DFT results

compound  symmetry  case  theory  remark  result  lab value
CS$_{24}$Sc$_{32}$Se$_{8}$  Fmm2  non-spin-polarized  DFT (r2SCAN)  -  calculated VBM–CBM gap 0.00 eV  -
Ti-Ta-Pd compound TiTaPd$_{4}$  P4/mmm  -  DFT (r2SCAN)  -  bare conduction-electron plasma energy E$_{p}$ 4.06 eV; minimum principal-axis bare plasma energy ħω_p,min 3.36 eV; lowest-energy plasmon 11.24 eV; solar absorptance of an opaque sample 50 %; luminous transmittance of a 10 nm thick film 19 %; width of the photon-energy range with hyperbolic dispersion 0.00 eV  -
lithium lanthanum hafnium nitride (LiLaHf$_{2}$N$_{4}$)  Cmcm  -  DFT (r2SCAN)  -  E above hull 0.0 meV/atom; E$_{coh}$ 6.41 eV atom⁻¹; density ρ 9.43 g/cm^3; DFT+SOC formation energy -1.739 eV atom⁻¹  -
GeSeSnTe  Pmc2$_{1}$  -  HSEsol  -  calculated minimum direct energy gap 0.958 eV  -
YNiSb  F-43m  -  HSE06 with spin–orbit coupling  -  thermopower S (undoped, T = 300 K) 156 μV K⁻¹; thermopower S (undoped, T = 600 K) 46 μV K⁻¹; thermopower S (undoped, T = 900 K) 14 μV K⁻¹  -
rubidium vanadium selenide (Rb$_{4}$VSe$_{4}$)  P4$_{2}$/nmc  -  r2SCAN with spin–orbit coupling  -  orbital moment μ$_{L}$ of V for spins parallel to the c axis -0.014 μ_B; orbital magnetic moment of vanadium with spins along the a axis -0.018 μ_B  -
V-Cr-Mn compound V$_{3}$CrMn$_{4}$  P4/mmm  -  DFT (r2SCAN)  -  real dielectric function ε$_{1}$(633 nm) 2.1; imaginary dielectric function ε$_{2}$(633 nm) 19  -
Y-Mg-Pd-Pt compound Y$_{3}$Mg$_{3}$PdPt$_{2}$  P-62m  -  DFT (r2SCAN)  -  width of the photon-energy range with hyperbolic dispersion 0.00 eV; average interband ε₂ between 800 and 2500 nm 41  -
Na-In compound NaIn$_{4}$  I4/mmm  -  DFT (r2SCAN)  -  density ρ 5.62 g/cm^3; E$_{coh}$ 2.29 eV atom⁻¹; electronic DOS g(E$_{F}$) 0.21 per eV per atom  -
ZnS$_{2}$O$_{6}$·6H$_{2}$O  P-1  -  r2SCAN+rVV10  -  EFG tensor eigenvalue V$_{zz}$ for Zn -1.00 ×10²¹ V/m²; asymmetry parameter η of the Zn EFG tensor 0.43; magnitude of the Zn quadrupole coupling constant 2.96 MHz; highest Zn NQR frequency 0.859 MHz; EFG tensor eigenvalue V$_{zz}$ for S -0.64 ×10²¹ V/m²; asymmetry parameter η of the S EFG tensor 0.34  -
cesium magnesium hydride (Cs$_{2}$MgH$_{4}$)  I4/mmm  -  DFT (r2SCAN)  -  mean phonon frequency ⟨ω⟩ for Cs atoms 64 cm⁻¹; mean phonon frequency ⟨ω⟩ for Mg atoms 214 cm⁻¹; mean phonon frequency ⟨ω⟩ for H atoms 770 cm⁻¹  -
Rb2GaBS4  Fddd  -  r2SCAN+rVV10  -  calculated minimum vertical gap between the valence and conduction bands 3.35 eV  -
antifluorite K$_{2}$Te (110)/orthorhombic Sb$_{2}$Se$_{3}$ (100) interface  -  -  r2SCAN+rVV10  -  interfacial work of separation 0.337 J/m^2; minimum distance across the interface d$_{min}$ 3.05 Å; interface dipole -1.03 eV  -
Cs$_{2}$F$_{4}$O$_{2}$Pu  C2/m  -  r2SCAN+U  -  average Bader volume of Cs 34.1 Å³; average Bader volume of Pu 14.3 Å³; average Bader volume of O 16.8 Å³; average Bader volume of F 16.5 Å³  -
hafnium niobium oxide (Hf$_{3}$NbO)  Pm-3m  -  DFT (r2SCAN)  -  reflectance at 450 nm 51 %; reflectance at 550 nm 58 %; reflectance at 633 nm 56 %; reflectance at 650 nm 57 %  -
Mn2Au3Al3  P63/mcm  -  DFT (r2SCAN)  -  Au–Al nearest-neighbor distance 2.52 Å; shortest Mn–Mn bond length 2.75 Å  -
AgHf4N3  R-3m  -  DFT (r2SCAN)  -  density ρ 12.98 g/cm^3; energy relative to competing phases 70 meV/atom; E$_{coh}$ 6.75 eV atom⁻¹; electronic DOS g(E$_{F}$) 0.21 per eV per atom  -
YSi on Si(111), with segregated As  -  -  DFT (r2SCAN)  -  specific interface energy γ$_{i}$ 0.56 J/m^2  -
copper zinc tungsten oxide (Cu$_{3}$ZnW$_{4}$O$_{16}$)  P1  -  DFT (r2SCAN)  -  CBM effective mass 19.00 m₀  -
Ca2CdAs2  Cmc21  -  rev-vdW-DF2  -  atomic volume 25.3 Å^3/atom  volume = 25.44 Å³/atom (296 K, diffraction)
magnesium tin selenide (Mg$_{4}$SnSe$_{6}$)  Cc  119Sn Mössbauer spectrum  r2SCAN+rVV10  -  tin isomer shift referenced to SnO$_{2}$ or CaSnO$_{3}$ 1.53 mm/s; QS(Sn) 0.65 mm/s; EFG tensor eigenvalue V$_{zz}$ for Sn 6.82 ×10²¹ V/m²; asymmetry parameter η of the Sn EFG tensor 0.97  -
OsOF5  Pnma  -  r2SCAN+rVV10  -  m$_{e}$* (DOS) 7.6 m₀; N$_{c}$ at room temperature 5.3e+20 cm^-3; gap to the next-higher conduction band in the same spin channel 0.00 eV; separation between E$_{c}$↑ and E$_{c}$↓ 0.02 eV; m$_{h}$* 38 m₀; DOS effective mass m*$_{DOS}$ (holes) 22 m₀  -
calcium gallium nitride (Ca$_{6}$GaN$_{5}$)  P6$_{3}$/mcm  lanthanum-for-calcium substitution, in the growth regime where the defect forms most readily  r2SCAN with HSE06 band edges  -  energy of formation for net charge +1 with the electron chemical potential at the VBM -1.36 eV; energy of formation for net charge 0 with the electron chemical potential at the VBM 0.24 eV  -
NbW8  I4/mmm  -  DFT (r2SCAN)  -  σ$_{abs}$/V for a small spherical nanoparticle in water at λ = 400–700 nm 11 μm²/μm³; σ$_{abs}$/V for a small spherical nanoparticle in water at λ = 700–1350 nm 4.7 μm²/μm³  -
calcium aluminum gallium arsenide (Ca$_{6}$AlGa$_{3}$As$_{8}$)  P1  -  DFT-PBEsol  -  atomic volume 23.7 Å^3/atom  -
Ba2InSbSe5  Cmc21  electrons  HSE06 with spin–orbit coupling  -  S at carrier concentration 1e+18 cm⁻³ and T = 900 K -611 μV K⁻¹; S at carrier concentration 1e+19 cm⁻³ and T = 900 K -414 μV K⁻¹; S at carrier concentration 1e+20 cm⁻³ and T = 900 K -228 μV K⁻¹; S at carrier concentration 1e+21 cm⁻³ and T = 900 K -66 μV K⁻¹  -
zinc substituted for germanium or silicon at the interface of Si$_{0.5}$Ge$_{0.5}$ grown on Si(001)  -  at a coverage of 1.69 × 10¹⁴ atoms cm⁻²  hybrid DFT (HSE06)  the alloy is an ordered stand-in  segregation energy relative to bulk silicon -0.52 eV; energy of segregation to the interface from within Si$_{0.5}$Ge$_{0.5}$ 0.07 eV; relative solute energy in bulk Si$_{0.5}$Ge$_{0.5}$ (solute in bulk Si taken as zero) -0.59 eV  -
silver metaborate  C2/m  -  DFT (r2SCAN)  -  effective LO phonon energy ħω_LO 49 meV  -
sodium neodymium titanium oxide (NaNdTiO$_{4}$)  P4/nmm  magnesium-for-neodymium substitution  hybrid DFT (HSE06)  further charges may be stable; The perfect crystal gains by a distortion that a defect or a carrier set off in another calculation, so it is probably unstable at 0 K, and these numbers are for the undistorted form; 4f levels left out  (0/1-) defect level above the top of the valence band 1.15 eV; (0/1-) defect level below the bottom of the conduction band 3.13 eV  -
Al$_{2}$FK$_{4}$Nb$_{11}$O$_{20}$  I4/mmm  -  DFT (r2SCAN)  -  EFG tensor eigenvalue V$_{zz}$ for K 1.28 ×10²¹ V/m²; asymmetry parameter η of the K EFG tensor 0.10; magnitude of the K quadrupole coupling constant 1.87 MHz; highest K NQR frequency 0.935 MHz; EFG tensor eigenvalue V$_{zz}$ for Al -0.60 ×10²¹ V/m²; asymmetry parameter η of the Al EFG tensor 0.00  -
strontium scandium iridium oxide (SrScIrO$_{6}$)  P312  300 K  DFT (r2SCAN)  metallic, and in good metals electrons carry most of the heat; the lattice part leaves out scattering by electrons, so may be too high  a-axis lattice thermal conductivity of a single 100 nm grain 2.6 W/m·K; κ$_{L}$ along b in a single 100 nm grain 2.6 W/m·K; c-axis lattice thermal conductivity of a single 100 nm grain 1.8 W/m·K  -
cesium rubidium lithium telluride (CsRbLi$_{2}$Te$_{2}$)  P4mm  -  AM05  -  atomic volume 34.0 Å^3/atom  -